Crystal & Symmetry & Case & measured & Method & Remark & Result \\
\hline
antiperovskite Ni$_3$InC & - & - & - & PBEsol+DMFT & - & electronic specific heat coefficient C$_{el}$/T 5.990 mJ/(mol K²) \\
Co$_2$Ga$_2$S$_5$ & No. 194 & - & - & PBEsol+DMFT & - & electronic specific heat coefficient C$_{el}$/T 59.859 mJ/(mol K²) \\
MgVCu$_4$Al$_2$ & No. 123 & - & - & r2SCAN meta-GGA & - & distance to the convex hull 85 meV atom⁻¹; cohesive energy 3.80 eV/atom; N(E$_F$) 0.30 per eV per atom; γ$_{bare}$ 5.60 mJ/(mol K²); theoretical density 5.96 g/cm3 \\
Pd$_2$Se$_3$ & No. 63 & - & - & r2SCAN+rVV10 & - & Cv (T = 50 K) 41.5 J/(mol K); Cv (T = 100 K) 83.0 J/(mol K); Cv (T = 200 K) 111.0 J/(mol K); Cv (T = 298 K) 118.0 J/(mol K); Cv (T = 600 K) 123.0 J/(mol K); Cv (T = 1000 K) 124.0 J/(mol K) \\
Ta3PdAu2 & P4/mmm & - & - & PBEsol+DMFT & - & electronic specific heat coefficient C$_{el}$/T 9.672 mJ/(mol K²) \\
BaSn$_2$As$_2$ & No. 166 & - & - & r2SCAN+rVV10 & - & distance to the convex hull 0.0 meV atom⁻¹; cohesive energy 3.72 eV/atom; N(E$_F$) 0.009 per eV per atom; γ$_{bare}$ 0.10 mJ/(mol K²); theoretical density 5.96 g/cm3; formation energy with SOC -0.658 eV/atom \\
LaCo$_2$P$_2$(100) surface & No. 129 & 6.0-Å-thick slab & - & PBEsol+DMFT & - & electronic specific heat coefficient C$_{el}$/T 19.630 mJ/(mol K²) \\
strontium manganite (SrMnO3) & No. 221 & - & - & r2SCAN+U & - & Cv (T = 50 K) 12.5 J/(mol K); Cv (T = 100 K) 41.5 J/(mol K); Cv (T = 200 K) 81.0 J/(mol K); Cv (T = 298 K) 99.5 J/(mol K); Cv (T = 600 K) 117.0 J/(mol K); Cv (T = 1000 K) 122.0 J/(mol K) \\
Ca$_3$La$_2$N$_4$ & No. 12 & - & - & PET-OMat, harmonic, on a structure that the potential relaxed and DFT didn't & - & ω$_{upper}$/ω$_{lower}$ of the lowest phonon gap (MLIP, 1 if none) 1; zero-point vibrational energy (ZPVE) from a machine-learning interatomic potential 44.0 meV atom⁻¹; S$_{vib}$ (298 K, MLIP) 237.6 J/(mol K) \\
LiBa$_4$Y$_2$Cu$_5$O$_{14}$ & No. 42 & - & - & r2SCAN meta-GGA & - & distance to the convex hull 7 meV atom⁻¹; cohesive energy 5.10 eV/atom; N(E$_F$) 0.19 per eV per atom; γ$_{bare}$ 12.0 mJ/(mol K²); theoretical density 6.18 g/cm3 \\
NiCu$_2$(0001) surface & No. 164 & 12.2-Å-thick slab & - & PBEsol+DMFT & - & electronic specific heat coefficient C$_{el}$/T 7.743 mJ/(mol K²) \\
Ga5P4As & I-4m2 & - & - & PET-OMAD-S (machine-learned potential) & - & lowest zone-center optical phonon frequency (negative if imaginary) 65.88 1/cm; isotropically averaged linear thermal expansion coefficient (TEC) at 300 K 4.420 ppm/°C; macroscopic Grüneisen parameter at 300 K 0.557; heat capacity at constant pressure (300 K) 222.9 J/(mol K); entropy S at T = 298.15 K 291.1 J/(mol K) \\
LaMn2As2 & I4/mmm & - & - & r2SCAN meta-GGA & - & distance to the convex hull 52 meV atom⁻¹; cohesive energy 4.17 eV/atom; N(E$_F$) 0.41 per eV per atom; γ$_{bare}$ 4.80 mJ/(mol K²); theoretical density 6.46 g/cm3 \\
BaCaMg2Ge2 & P-3m1 & - & - & r2SCAN meta-GGA & - & Cv (T = 50 K) 56.4 J/(mol K); Cv (T = 100 K) 102.0 J/(mol K); Cv (T = 200 K) 133.2 J/(mol K); Cv (T = 298 K) 141.6 J/(mol K); Cv (T = 600 K) 147.6 J/(mol K); Cv (T = 1000 K) 148.8 J/(mol K) \\
vanadium diselenide (VSe2) & No. 11 & - & - & r2SCAN+rVV10 & - & distance to the convex hull 12 meV atom⁻¹; cohesive energy 4.29 eV/atom; N(E$_F$) 0.28 per eV per atom; γ$_{bare}$ 2.01 mJ/(mol K²); theoretical density 5.57 g/cm3 \\
hcp indium (In) & No. 194 & - & In (A6, I4/mmm): density 7.31 g/cm³ (298 K); In (I4/mmm): Sommerfeld coefficient 1.69 mJ/(mol K²) (from the heat capacity); In (tetragonal, I4/mmm): cohesive energy 2.52 eV per atom & r2SCAN meta-GGA & - & cohesive energy 2.39 eV/atom; N(E$_F$) 0.44 per eV per atom; γ$_{bare}$ 1.04 mJ/(mol K²); theoretical density 7.21 g/cm3 \\
Fe$_2$Sn(PO$_4$)$_3$ & No. 167 & - & - & r2SCAN+U & Force constants that were fitted to randomly displaced supercells do give a clearly imaginary mode, which these waves may have missed & Cv (T = 50 K) 54 J/(mol K); Cv (T = 100 K) 131 J/(mol K); Cv (T = 200 K) 238 J/(mol K); Cv (T = 298 K) 302 J/(mol K); Cv (T = 600 K) 391 J/(mol K); Cv (T = 1000 K) 425 J/(mol K) \\
SrCaAlGeO6 & F-43m & - & - & a learned potential, harmonic, on a structure that the potential relaxed and DFT didn't & - & ω$_{upper}$/ω$_{lower}$ of the lowest phonon gap (MLIP, 1 if none) 1.02; zero-point vibrational energy (ZPVE) from a machine-learning interatomic potential 63.2 meV atom⁻¹; S$_{vib}$ (298 K, MLIP) 197 J/(mol K) \\
Sr$_2$Ni$_2$GeSi & No. 99 & - & - & PBEsol+DMFT & - & electronic specific heat coefficient C$_{el}$/T 10.716 mJ/(mol K²) \\
amorphous Hf63La37 oxide & - & - & - & r2SCAN+rVV10 & a learned potential made the glass & phonon contribution to the entropy at 300 K 2.73 k_B per atom; zero-point energy (ZPE) 60.7 meV atom⁻¹ \\
Cs2Ag2Br5 & P4/mmm & - & - & r2SCAN+rVV10 & - & distance to the convex hull 29 meV atom⁻¹; cohesive energy 2.84 eV/atom; N(E$_F$) 0.22 per eV per atom; γ$_{bare}$ 4.77 mJ/(mol K²); theoretical density 4.75 g/cm3 \\
K2PtPaO6 & Fm-3m & - & - & r2SCAN meta-GGA & - & distance to the convex hull 12 meV atom⁻¹; cohesive energy 5.25 eV/atom; N(E$_F$) 0.45 per eV per atom; γ$_{bare}$ 10.7 mJ/(mol K²); theoretical density 7.09 g/cm3; formation energy with SOC -2.201 eV/atom \\
Hf$_2$Co$_3$Ni$_4$ & No. 12 & (010) biaxial strain, ε$_∥$ = -2.4%, ε$_⊥$ = 0 & - & PBEsol+DMFT & - & electronic specific heat coefficient C$_{el}$/T 47.007 mJ/(mol K²) \\
Sc2FeGe2 & C2/m & - & - & r2SCAN meta-GGA & - & distance to the convex hull 38 meV atom⁻¹; cohesive energy 4.77 eV/atom; N(E$_F$) 0.39 per eV per atom; γ$_{bare}$ 4.65 mJ/(mol K²); theoretical density 5.53 g/cm3 \\